Computed values

We ran r2SCAN+rVV10 on CsAgH2Cl4 (space group I222) and found that its V/N is 25 Å3/atom. We ran r2SCAN+rVV10 on the Sb2Zn(100) surface (space group Pna21, No. 33) and found that its γ_surf is 0.4 J m⁻². We ran r2SCAN meta-GGA on La2HfO5 (space group Cmcm) and found that its cohesive energy with SOC is 7.18 eV atom⁻¹. We ran r2SCAN+U on FeO7RbSe2 (space group R-3m, No. 166) and found that its Vzz(Fe) is 3.66 ×10²¹ V/m² and its Fe quadrupolar asymmetry parameter ηQ is 0.01. We ran r2SCAN+rVV10 on AmCl6Cs2K (space group Fm-3m, No. 225) and found that its per-atom electron population of the occupied Cs(5p) states is 6.0, its normalized first moment of the occupied Cs 5p projected density of states about the VBM is -7.89 eV, its per-atom electron population of the occupied K(3p) states is 6.0, its normalized first moment of the occupied K 3p projected density of states about the VBM is -12.31 eV, its per-atom electron population of the occupied Am(6d) states is 1.9 and its per-atom electron population of the occupied Am(5f) states is 6.3. When S3Se2Sn5 (space group C2/m, No. 12) is calculated with GGA-PBEsol, the min. optical phonon freq. at Γ (imag. as negative) is 28.03 1/cm. When Au2BaIn (space group P63/mmc, No. 194) is calculated with r2SCAN meta-GGA, the abs. cross section per particle volume (small sphere in water, 400–700 nm) is 31 μm²/μm³ and the abs. cross section per particle volume (small sphere in water, 700–1350 nm) is 5.2 μm²/μm³. We ran HSE06+D3(BJ) on C14H8Se2 (space group P21/c) (-1% biaxial strain in the (100) plane) and found that its V/N is 11 Å3/atom. Measurements on unstrained C14H8Se2 (P21/c) find a volume of 12.07 Å³/atom (298 K, diffraction). When AuPdPtSn2 (space group P3m1, No. 156) is calculated with PET-OMat-S (machine-learned potential), the min. optical phonon freq. at Γ (imag. as negative) is 45.77 1/cm. We ran r2SCAN+rVV10 on a (11-20) slab of SbCl5 (antimony pentachloride) (space group P63/mmc, No. 194) and found that its γ_surf is 0.1 J m⁻². When Al2Au5Sn2 (space group P-1, No. 2) is calculated with r2SCAN meta-GGA, the Au 5d projected DOS at the Fermi level (states/eV per Au atom) is 0.086, the Al 3p projected DOS at the Fermi level (states/eV per Al atom) is 0.34, the Sn 5s projected DOS at the Fermi level (states/eV per Sn atom) is 0.080 and the Sn 5p projected DOS at the Fermi level (states/eV per Sn atom) is 0.53. We ran r2SCAN meta-GGA on MoO12W3 (space group Pmm2, No. 25) (+1% (010) biaxial strain) and found that its elastic strain energy is 1.715 meV per atom and its average in-plane normal stress (+ tensile, − compressive) is 2.203 GPa. When O6VY3 (space group Cmc21, No. 36) is calculated with r2SCAN+U, the effective mass of electrons is 24.00 m₀. When Al2NO5ThY (space group Pmc21, No. 26) is calculated with r2SCAN meta-GGA, the shear modulus is 129 GPa and the elastic modulus (E) is 321 GPa. We ran r2SCAN+rVV10 on Ba2GeN (space group Pnma, No. 62) and found that its formation energy from the elements is -0.7 eV atom⁻¹. We ran HSE06 hybrid DFT on AsCdClSe2 (space group C2/m, No. 12) and found that its calculated band gap is 1.5 eV. We ran HSE06 hybrid DFT on N3TaTh (space group Pnma, No. 62) and found that its calculated direct band gap is 1.53 eV. We ran r2SCAN+rVV10 with HSE06 band edges on I4/mmm Ba2SnO4(001) on Fm-3m MgO(100) and found that its valence band discontinuity ΔEv (positive if higher in Ba2SnO4) is -0.330 eV and its conduction band discontinuity ΔEc (positive if higher in Ba2SnO4) is -2.60 eV. When a niobium-for-tungsten substitution in scheelite-type barium tungstate is calculated with r2SCAN with HSE06 band edges (remark: further charges may be stable), the (0/-1) thermodynamic transition level above the valence band edge is 1.88 eV and the (0/-1) thermodynamic transition level below the conduction band edge is 4.44 eV. When N on S's site in NaErS2 (space group R-3m) (in the growth that favours it most) is calculated with r2SCAN with HSE06 band edges, the E_f(q = +2, EF = E_VBM) is 0.94 eV, the E_f(q = 0, EF = E_VBM) is 2.21 eV and the E_f(q = -1, EF = E_VBM) is 3.07 eV. When Cu2MnTe2 (space group F-43m, No. 216) is calculated with r2SCAN meta-GGA, the DOS effective mass md* of the conduction band is 4.6 m₀, the effective density of states in the conduction band at 300 K is 2.5e+20 cm^-3, the ΔE to next CB (same spin) is 0.00 eV, the hole effective mass is 0.50 m₀, the mh* (DOS) is 1.3 m₀ and the hole effective density of states (Nv) at 300 K is 3.8e+19 cm^-3. When CdCu2GeS2Se2 (space group C2, No. 5) is calculated with r2SCAN with spin–orbit coupling (remark: The undoped crystal's own electrons and holes change the coefficient by 10 μV/K or more up to 10¹⁸ per cm³ at 600 K and up to 10¹⁹ at 900 K, and the second set's often at heavier doping and lower temperature too. Those values, of which some even have their sign reversed, hang on the gap, and on giving electrons and holes the same relaxation time. r2SCAN usually makes a gap too narrow. HSE06 gives these bands a gap of 1.18 eV), the thermopower S (undoped, T = 300 K) is -540 μV/K, the thermopower S (undoped, T = 600 K) is -250 μV/K and the thermopower S (undoped, T = 900 K) is -160 μV/K. We ran r2SCAN meta-GGA on SrZn3Ti4O12 (space group Im-3) and found that its energy above the hull (EAH) is 50 meV per atom, its cohesive energy is 5.76 eV atom⁻¹ and its D_calc is 5.32 g/cc. When Be2Fe5Si (space group I4/mcm, No. 140) is calculated with r2SCAN meta-GGA, the D_calc is 6.40 g/cc, the cohesive energy is 4.62 eV atom⁻¹ and the electronic density of states at the Fermi level N(EF) is 0.305 per eV per atom. When a bromine-for-tellurium substitution in ScSiTe3 (space group P-31m, No. 162) (defect formation energy minimized over growth conditions) is calculated with r2SCAN+rVV10 with HSE06 band edges, the formation energy ΔEf with the Fermi level at the center of the bandgap is 0.90 eV. We ran r2SCAN+rVV10 on Al5Co4Ta (space group P4/mmm, No. 123) (-0.5% (001) biaxial strain) and found that its electronic density of states near the Fermi level (within about 0.2 eV) is 0.383 states/eV per atom, its elastic strain energy is 0.691 meV per atom and its average in-plane normal stress (+ tensile, − compressive) is -1.809 GPa. When Cu2InGaS4 (space group I-4) (elements: metals) is calculated with HSE06 hybrid DFT, the ΔE for the lowest-energy site swap of two unlike atoms is 0.08 eV. When Br2CCaEuN2 (space group Cm, No. 8) is calculated with r2SCAN meta-GGA, the m*h,a is 36 m₀ and the mh* along b is 38 m₀. When AuCa4Sn3 (space group Pmm2, No. 25) is calculated with r2SCAN meta-GGA, the D(EF) with spin-orbit interaction is 0.53 per eV per atom. When the AlGaAs (Al fraction 0.625)/InGaAs (In fraction 0.0625) interface (substrate: AlAs0.4375P0.5625(001)) is calculated with HSE06 with spin–orbit coupling, the conduction band discontinuity ΔEc (positive if higher in In0.0625Ga0.9375As) is -0.131 eV, the valence band discontinuity ΔEv (positive if higher in Al0.625Ga0.375As) is -0.397 eV, the calculated energy gap of Al0.625Ga0.375As is 1.792 eV and the calculated energy gap of In0.0625Ga0.9375As is 1.264 eV. When Br6In2Th (space group C2/c, No. 15) is calculated with r2SCAN+rVV10, the shear modulus is 9.2 GPa, the elastic modulus (E) is 24.1 GPa, the Poisson's ratio (μ) is 0.31, the D_calc is 5.49 g/cc, the bulk modulus (K) is 20.7 GPa and the AU is 1.3. We ran PET-MAD-S 1.6 (machine-learned potential) on Ag2At6HgLi3 (space group P31m, No. 157) and found that its min. optical phonon freq. at Γ (imag. as negative) is 14.29 1/cm.